Values from experiment

Cu8GeS6 (Pmn21, 30 atoms per cell, 293 K, diffraction) by measurement -> volume of the unit cell 484.4 Å³, or 16.15 Å³ per atom
KZnF3 (Pm-3m, Z = 1) by measurement -> volume of the unit cell 66.63 Å³, or 13.33 Å³ per atom
Tb5Tl3 (P63/mcm, 16 atoms per cell, diffraction) by measurement -> volume of the unit cell 460.4 Å³, or 28.78 Å³ per atom
KScBP2HO9 (P-1, Z = 2, 295 K, diffraction) by measurement -> volume of the unit cell 359.2 Å³, or 11.97 Å³ per atom